Computed values

Crystal, Symmetry, Case, Method, Remark, Result, expt.
Cu2TeI, #99, -, "r2SCAN+rVV10, for the best-conducting or the mean polarisation", -, E_pl of the lowest plasmon mode (best-conducting or average polarization) 2.04 eV, -
ordered InP0.75As0.25, #8, -, DFT-PBEsol, doubtful: the gap is so narrow that the bands may be inverted, average electron effective mass 0.03 m0, -
Si co-doped with Zn (10^16.95 cm⁻³) and P (10^16.56 cm⁻³) and grown at 1100 °C, -, -, r2SCAN, -, base-10 logarithm of the hole concentration per cm³ 16.71; supersaturation (μ − μ_sat) 0.00720 eV, -
CmBO3, #2, -, DFT-r2SCAN, -, D_calc 8.06 g/cm³; E_hull (compound itself excluded from the hull) 19 meV/atom; cohesive energy (E_coh) 6.87 eV atom⁻¹, -
KScS2 (potassium scandium sulfide), #166, -, r2SCAN+rVV10, -, D_calc 2.72 g/cm³; E_hull (compound itself excluded from the hull) -103 meV/atom; cohesive energy (E_coh) 4.87 eV atom⁻¹, -
ordered SrZr0.5Ti0.5O3, #99, at the lattice parameters of Ba2ZrTiO6, DFT-PBEsol, without LO-TO splitting, maximum zone-center phonon frequency (no LO-TO splitting) 740 cm-1, -
Ba-Co-Ga-Al compound BaCo2Ga6Al3, #191, -, DFT-r2SCAN, -, D_calc 6.04 g/cm³; E_hull (compound itself excluded from the hull) 23 meV/atom; cohesive energy (E_coh) 3.66 eV atom⁻¹; N(E_F) 0.12 per eV per atom, -
Lu-Co-Ga compound Lu2CoGa8, #123, -, DFT-r2SCAN, -, D_calc 8.61 g/cm³; E_hull (compound itself excluded from the hull) -2 meV/atom; cohesive energy (E_coh) 3.74 eV atom⁻¹; N(E_F) 0.35 per eV per atom, -
hexagonal close-packed Li, -, -1.5% [0001] uniaxial strain, DFT-PBE, -, average volume per atom 19.9 Å³ per atom, "unstrained Li (P63/mmc): volume 21.34 Å³/atom (78 K, diffraction)"
ordered Na0.5Li0.5MgF3, #146, -, DFT-r2SCAN, -, D_calc 2.98 g/cm³; E_hull (compound itself excluded from the hull) 29 meV/atom; cohesive energy (E_coh) 4.65 eV atom⁻¹, -
Mn4WN5, I-4, -, DFT-r2SCAN, -, D_calc 6.50 g/cm³; cohesive energy (E_coh) 5.06 eV atom⁻¹; N(E_F) 0.344 per eV per atom, -
Sr2RhH6, Fm-3m, -, DFT-r2SCAN, -, "r2SCAN square-wire resistivity ρ (w = 8 nm, T = 300 K) 44.9 μΩ·cm", -